[DFT-PBEsol] rock-salt ZrC (Fm-3m): mean coefficient of linear thermal expansion at T = 300 K = 5.400 10⁻⁶/K, Grüneisen parameter at 300 K = 1.562, molar heat capacity at constant pressure and 300 K = 37.94 J/(mol K), entropy at 298.15 K = 33.06 J/(mol K) [lab value: linear thermal expansion coefficient 6.7 10⁻⁶/K (face-centred cubic, 293 to 873 K), heat capacity 38 J/(mol K), standard entropy 33.32 J/(mol K) (298 K)]
[a learned potential, harmonic, at constant volume, on a structure that the potential relaxed and DFT didn't] LiYPt2As2 (P63/mmc), at: M: constant-volume heat capacity CV at 298 K (MLIP, harmonic approximation) = 139.8 J/(mol K)
[PET-OMat, quasi-harmonic to first order, at constant pressure (on a structure that the potential relaxed and DFT didn't)] BeSi2As2 (I41/amd): Cp at 300 K (MLIP) = 103.0 J/(mol K)
[PBEsol, quasi-harmonic to first order, at constant pressure, with the electrons' part, if any] Mg2Pd6B (Fm-3m): molar heat capacity Cp at 300 K using the PBEsol functional = 207.9 J/(mol K)
[DFT-PBEsol] NiAsSe (P213): frequency of the lowest Γ-point optical mode (negative values denote imaginary frequencies) = 99.55 cm^-1, mean coefficient of linear thermal expansion at T = 300 K = 9.666 10⁻⁶/K, Grüneisen parameter at 300 K = 1.433, molar heat capacity at constant pressure and 300 K = 71.85 J/(mol K), entropy at 298.15 K = 92.91 J/(mol K)
[PBEsol, quasi-harmonic to first order, at constant pressure] 2H-AlP: molar heat capacity Cp at 300 K using the PBEsol functional = 41.4 J/(mol K) [lab value: AlP (F-43m): heat capacity 42 J/(mol K) (298 K)]
[DFT-PBEsol] CdSe (P63/mmc): entropy at 298.15 K = 92.52 J/(mol K) [lab value: CdSe (hexagonal, P63mc): standard entropy 83.3 J/(mol K) (298 K)]
[PET-OMAD, quasi-harmonic to first order, at constant pressure (on a structure that the potential relaxed and DFT didn't)] NaScSi2O6 pyroxene: Cp at 300 K (MLIP) = 172 J/(mol K)
[DFT (LDA)] rock-salt BaS (Fm-3m), at 1.5 GPa: average ε∞ = 5.248, mean coefficient of linear thermal expansion at T = 300 K = 9.813 10⁻⁶/K, Grüneisen parameter at 300 K = 1.294, molar heat capacity at constant pressure and 300 K = 48.32 J/(mol K), entropy at 298.15 K = 75.48 J/(mol K), long-wavelength index of refraction (isotropic average) = 2.291 [lab value: BaS (Fm-3m) at ambient pressure: heat capacity 11.8 cal/(mol K) (293 K), standard entropy 78.2 J/(mol K) (298.15 K, evaluated compilation), refractive index 2.155 (at 589 nm, 298 K); BaS (cubic, Fm-3m) at ambient pressure: linear thermal expansion coefficient 12 10⁻⁶/K (298 to 1273 K); BaS (rock-salt, Fm-3m) at ambient pressure: electronic permittivity 4.64]
[DFT-PBEsol] B2 IrAl (Pm-3m): mean coefficient of linear thermal expansion at T = 300 K = 7.687 10⁻⁶/K, Grüneisen parameter at 300 K = 2.070, molar heat capacity at constant pressure and 300 K = 45.42 J/(mol K), entropy at 298.15 K = 54.46 J/(mol K)
[PET-OMat, harmonic, on a structure that the potential relaxed and DFT didn't] Li7CuFe2O10 (C2): upper-to-lower edge frequency ratio of the lowest phonon band gap (machine-learning potential, 1 if no gap) = 1, zero-point energy from a machine-learned potential = 63.8 meV per atom, S_vib (298 K, MLIP) = 346 J/(mol K)
[a learned potential, harmonic, on a structure that the potential relaxed and DFT didn't] ordered K0.5Na0.5Si4 (P2/m): upper-to-lower edge frequency ratio of the lowest phonon band gap (machine-learning potential, 1 if no gap) = 1, zero-point energy from a machine-learned potential = 51.9 meV per atom, S_vib (298 K, MLIP) = 120.5 J/(mol K)